Computed values

SnMg₆O₈ [Fm3̄m] was studied in GW (G0W0 from r²SCAN), where its calculated min. direct gap equals 6.83 eV, its quasiparticle weight at the valence band maximum equals 0.80, its quasiparticle renormalization factor Z at the CBM equals 0.85, its calculated E_gap with SO coupling equals 6.83 eV and its calculated minimum vertical band gap in the presence of SOC equals 6.83 eV.

In experiments on MnTiO3 (R-3), the ordered moment is 4.6 μB (for Mn, neutron diffraction). Within HSE06, manganese titanate [Cmcm] is found to have a maximum magnitude of the atomic-sphere moment μ(Mn) of 4.01 Bohr magnetons.

SnZnY₂O₆ [C2/m] (at 7.5 GPa) was studied in TASK, where its absorption edge at α = 10 μm⁻¹ equals 6.272 eV, its reflectivity at 589 nm equals 9.781 %, its refractive index at a wavelength of 589 nm equals 1.910, its optical constant k at λ = 589 nm equals 0.000, its refractive index at a wavelength of 193 nm equals 2.471 and its optical constant k at λ = 193 nm equals 0.207.

AlZnGd₃S₇ [P6₃] (T = 300 K) was studied in r2SCAN, where its cutoff frequency for 50% of the phonon heat transport in 100 nm grains equals 42 cm-1 and its cutoff frequency for 90% of the phonon heat transport in 100 nm grains equals 110 cm-1.

Within HSE06, Sn₂CuAu₂Ni₃ [Pm] (+1.2% strain applied along the [100] axis) is found to have an average DOS within approximately ±0.2 eV of the Fermi level of 0.345 states/eV per atom.

Within r2SCAN, GaZnPt₂Sc₄ [R3̄m] is found to have a real permittivity ε′ at 633 nm of -0.09 and an Im(ε) at 633 nm of 6.3.

Within HSE06, the (Cl_C + P_Si) complex in 4H-silicon carbide [P6₃mc] is found to have an acceptor ionization energy (0/-) of 3.12 eV and a trap depth Ec − Et (0/-) of 0.02 eV.

Ga₁₀ZnLa₂ [I4/mmm] was studied in r2SCAN, where its real permittivity ε′ at 633 nm equals -6.2 and its Im(ε) at 633 nm equals 28.

Experiment gives Pt5CeSb (R-3) a volume of 18.37 Å³/atom (293 K, diffraction). Pt₅CeSb [P1̄] was studied in r2SCAN, where its atomic volume equals 18.6 Å^3/atom.

AGGS [P1] was studied in strained cells' levels (r²SCAN, without spin-orbit coupling), where its valence-band deformation potential equals 1.9 eV.

Within r²SCAN with hybrid band edges, amorphous La0.7Ca0.3O1.35 on GaN (remark: a learned potential made the glass) is found to have a valence band offset Ev(semiconductor) − Ev(insulator) of 0.286 eV.

Within BEEF-vdW, a Mo₃Ta₄(112̄0) slab [R3m] (11.3 Å slab) is found to have a calculated band gap of 0.00 eV.

The (Al_Si + Oᵢ) complex in beta-silicon nitride [P6₃/m] was studied in HSE06 (remark: shallow levels aren't counted), where its maximum stable charge equals 1 e.

AlCd₂AgTe₄ [I4̄] was studied in HSE06+D3, where its calculated band gap equals 1.83 eV.

CuMgP [P6₃mc] was studied in r²SCAN shifted to the HSE06 gap, where its calculated absorption onset relative to the band gap equals 0.37 eV, its threshold energy for direct absorption of 10 per micrometer equals 2.41 eV, its linear absorption coefficient (direct transitions, 589 nm) equals 4.8 per μm and its limiting efficiency of a 0.5-micrometre-thick solar cell based on the direct absorption spectrum equals 21.8 %.

Within r2SCAN, Cu3SbSe4 [P-43m] is found to have a reflectivity (450 nm) of 33 %, a reflectivity (550 nm) of 26 %, a reflectivity (633 nm) of 29 % and a reflectivity (650 nm) of 29 %.